{"formula": "LiZnNiF6", "sg": "P42nm", "xc": "r2SCAN+U", "nearest neighbours (Ni–F) [Å]": 1.80, "nearest neighbours (Li–F) [Å]": 1.94, "nearest neighbours (Zn–F) [Å]": 1.95}
{"formula": "monoclinic F6FeMo(11-1)", "sg": "C2/m", "xc": "r2SCAN+U", "remark": "may be polar", "surface energy [J/m2]": 0.72}
{"formula": "C", "case": "migration of the Au interstitial, diamond-cubic, singly positive", "xc": "RPA+ on HSE06's orbitals", "migration barrier (in all three dimensions) [eV]": 5.07}
{"formula": "triclinic O8TeZr3", "sg": "P-1", "xc": "r2SCAN meta-GGA", "magnetic moment [μB/atom]": 0.00}
{"formula": "triclinic O2Se", "sg": "P1", "xc": "BEEF-vdW", "volume [Å³/atom]": 18.3, "expt.": "O2Se (P42/mbc): volume = 14.58 Å³/atom (139 K, diffraction)"}
{"formula": "9R-BaO3Ru(10-14)", "case": "top layer Ru, then 2 O, from the bulk band edges", "xc": "r2SCAN meta-GGA", "surface electron affinity [eV]": 4.08}
{"formula": "Ca2IrSn2", "sg": "C2/m", "xc": "r2SCAN meta-GGA", "mean Bader charge (Ca) [e]": 1.39, "mean Bader charge (Ir) [e]": -1.66, "mean Bader charge (Sn) [e]": -0.56}
{"formula": "amorphous silicon-carbon-hydrogen (44 at.% Si, 21 at.% C and 35 at.% H, density 1.864 g/cm³)", "xc": "r2SCAN+rVV10", "remark": "a learned potential made the glass; the alloy has partly unmixed", "electronic dielectric constant": 6.16, "static dielectric constant": 8.43}
{"formula": "monoclinic FeIn2Na3O6", "sg": "C2/m", "xc": "r2SCAN+U", "electron effective mass [m_e]": 1.10}
{"formula": "RbCaYCl6", "sg": "P-31c", "xc": "r2SCAN+rVV10", "volume [Å³/atom]": 32.4}
{"formula": "Li2TlAsBr6", "sg": "R-3", "xc": "GGA-PBEsol", "lowest optical phonon at the zone centre (negative if imaginary) [cm⁻¹]": 33.36, "mean electronic relative permittivity": 4.649, "long-wavelength refractive index (mean over directions)": 2.156}
{"formula": "HfCoIn", "sg": "P-62m", "xc": "r2SCAN meta-GGA", "mean Bader basin volume (Hf) [Å³]": 15.0, "mean Bader basin volume (Co) [Å³]": 17.3, "mean Bader basin volume (In) [Å³]": 19.6}
{"formula": "U8NbMo2Tc", "sg": "Pmmm", "case": "(010) surface", "xc": "r2SCAN+rVV10", "surface energy [J/m2]": 2.59}
{"formula": "Hf9Ta7N24", "sg": "C2", "xc": "r2SCAN meta-GGA", "density [g/cm³]": 10.91, "cohesive energy [eV/atom]": 7.27, "states at Fermi level [per eV per atom]": 0.23}
{"formula": "orthorhombic FeN4Zr6", "sg": "Cmcm", "xc": "r2SCAN meta-GGA", "mean Bader basin volume (Fe) [Å³]": 22.2, "mean Bader basin volume (Zr) [Å³]": 13.4, "mean Bader basin volume (N) [Å³]": 12.8}
{"formula": "cubic IrMgNd4", "sg": "F-43m", "xc": "r2SCAN meta-GGA", "phonon energy below which half of the resistivity at 77 K lies [meV]": 7.4}
{"formula": "triclinic F3NiO", "sg": "P-1", "xc": "r2SCAN+U+rVV10", "elastic constant (C45) [GPa]": 0.1, "elastic constant (C46) [GPa]": 9.6, "elastic constant (C56) [GPa]": 5.2}
{"formula": "CuAu-I AlAs2Ga", "case": "neutral As vacancy, As-rich growth conditions", "xc": "r2SCAN meta-GGA", "unrelaxed formation energy [eV]": 4.48}
{"formula": "cubic Cr4InMgSe8", "sg": "F-43m", "xc": "r2SCAN meta-GGA", "electrons per atom (filled shells, In 5s)": 1.1, "band centre from the Fermi level (filled shells, In 5s) [eV]": -7.07, "electrons per atom (filled shells, In 5p)": 1.5, "electrons per atom (filled shells, Cr 3d)": 4.7, "band centre from the Fermi level (filled shells, Cr 3d) [eV]": -3.02, "electrons per atom (filled shells, Se 4p)": 4.7}
{"formula": "rhombohedral ILiSeSr", "sg": "R-3m", "xc": "r2SCAN with spin–orbit coupling", "valence spin splitting [meV]": 0.00, "valence spin splitting coefficient α [eV Å]": 0.00, "conduction spin splitting [meV]": 0.00, "conduction spin splitting coefficient α [eV Å]": 0.00}
{"formula": "monoclinic CuNiPd2Sn4", "sg": "C2/m", "case": "+1.2% [001] uniaxial strain", "xc": "r2SCAN meta-GGA", "lattice constant a [Å]": 12.79, "lattice constant b [Å]": 4.006, "lattice constant c [Å]": 7.120, "density [g/cm³]": 8.863, "mean distance to the nearest neighbour [Å]": 2.605, "shortest distance from Pd to its first shell of neighbours [Å]": 2.606}
{"formula": "orthorhombic MgS4SeZn4", "sg": "Imm2", "xc": "r2SCAN meta-GGA", "lowest optical phonon at the zone centre (negative if imaginary) [cm⁻¹]": 58.13, "mean lattice thermal conductivity at 300 K [W/(m K)]": 13.09, "mean lattice thermal conductivity at 300 K with a single isotope of each element [W/(m K)]": 13.59}
{"formula": "monoclinic Bi4Ga2In3", "sg": "C2/m", "xc": "r2SCAN+rVV10", "field gradient Vzz (Ga) [×10²¹ V/m²]": -1.09, "field gradient's asymmetry (Ga)": 0.30, "quadrupole coupling size (Ga) [MHz]": 4.51, "highest NQR line (Ga) [MHz]": 2.29}
{"formula": "Hf3Pd12In", "sg": "P4/mmm", "xc": "r2SCAN meta-GGA", "formation energy [eV/atom]": -0.81}
{"formula": "SrSn(SO4)2", "sg": "P-3", "xc": "r2SCAN meta-GGA", "distance to the next valence band [eV]": 0.96}
{"formula": "rhombohedral Br8CaPb3", "sg": "R-3m", "xc": "r2SCAN+rVV10", "energy above hull [meV/atom]": 29, "cohesive energy [eV/atom]": 3.29, "density [g/cm³]": 5.22, "formation energy with spin-orbit coupling [eV/atom]": -1.265}
{"formula": "triclinic Cu9NO11Si2", "sg": "P1", "xc": "r2SCAN meta-GGA", "shear modulus [GPa]": 26, "Young's modulus [GPa]": 70}
{"formula": "C12H14CaN8", "sg": "P21/c", "xc": "r2SCAN+rVV10", "shear modulus [GPa]": 6.6, "Young's modulus [GPa]": 17.4, "Poisson ratio": 0.33, "density [g/cm³]": 1.47, "hydrostatic bulk modulus [GPa]": 16.9, "universal anisotropy index": 1.4}
{"formula": "amorphous Si19Sn14Te67", "xc": "r2SCAN with HSE06's shift", "remark": "a learned potential made the glass; this method failed a lab check: Tauc gap, between like materials", "calculated Tauc gap [eV]": 0.801}
{"formula": "ZrTiGe", "sg": "I4/mmm", "xc": "DFT-LDA", "volume [Å³/atom]": 17.1}
{"formula": "MoS2 (0001) [P6_3/mmc]/BeO (0001)A [P6_3mc] interface", "xc": "r2SCAN+rVV10", "work of separation [J/m²]": 0.40, "shortest distance across [Å]": 3.03, "interface dipole [eV]": -0.04}
{"formula": "Sr2NiO3Cl", "sg": "P4/nmm", "xc": "r2SCAN+U", "magnetisation [T]": 0.11, "spin polarisation at Fermi level [%]": 100}